{"compound": "Au2PbS2", "space_group": "P41212", "method": "r2SCAN", "mass density [g/cc]": 8.88, "formation energy ΔEcp relative to the most competing phases [meV per atom]": 6, "cohesive energy of the solid [eV atom⁻¹]": 3.44}
{"compound": "Hf2CN", "space_group": "R3m", "method": "PBEsol", "bulk resistivity at room temperature [micro-ohm cm]": 16}
{"compound": "zinc-blende AlAs", "space_group": "F-43m", "method": "PBEsol", "computed band gap [eV]": 1.3, "experiment": "band gap = 2.15 eV (zinc blende, 300 K, indirect)"}
{"compound": "PbSi5", "space_group": "P3m1", "system": "Ga_Pb center, sublattice concentration 1/4", "method": "MACE-MPA-0 (machine-learned potential)", "energy of substitution [eV]": -1.2}
{"compound": "ZnSiN2", "space_group": "R3m", "method": "revPBE+D3(BJ)", "volume [Å³ per atom]": 10}
{"compound": "TaLi7O6", "space_group": "R3", "method": "r2SCAN", "magnetization M [μB/atom]": 0.0}
{"compound": "cubic FeVSb", "method": "WC", "computed direct band gap [eV]": 0.863}
{"compound": "AuCuS", "space_group": "Cmcm", "method": "r²SCAN+rVV10", "mass density [g/cc]": 8.93, "formation energy ΔEcp relative to the most competing phases [meV per atom]": 81, "cohesive energy of the solid [eV atom⁻¹]": 3.79}
{"compound": "Sr", "space_group": "Im-3m", "method": "r2SCAN", "electronic DOS in a window of about ±0.2 eV centered on the Fermi energy [states/eV per atom]": 1.455, "average Fermi velocity [10⁵ m/s]": 2.949, "Drude plasma energy ħω_p averaged over directions [eV]": 2.639, "direction-averaged ρλ [10⁻¹⁶ Ω m²]": 27.87}
{"compound": "Hf3Ge3N8", "space_group": "Imm2", "system": "O substituting for N (next to 2 Ge and 2 Hf), 1 in 16", "method": "r²SCAN+D3(BJ)", "energy of substitution [eV]": -2.3}
{"compound": "double perovskite Ba2MgWO6", "space_group": "Fm-3m", "method": "PBEsol", "volume [Å³ per atom]": 13, "experiment": "volume = 13.35 Å³/atom (diffraction)"}
{"compound": "AgHgNO3", "space_group": "Imm2", "method": "HSE06+D3", "computed minimum direct band gap [eV]": 2.39, "mass density [g/cc]": 5.75, "formation energy ΔEcp relative to the most competing phases [meV per atom]": 201}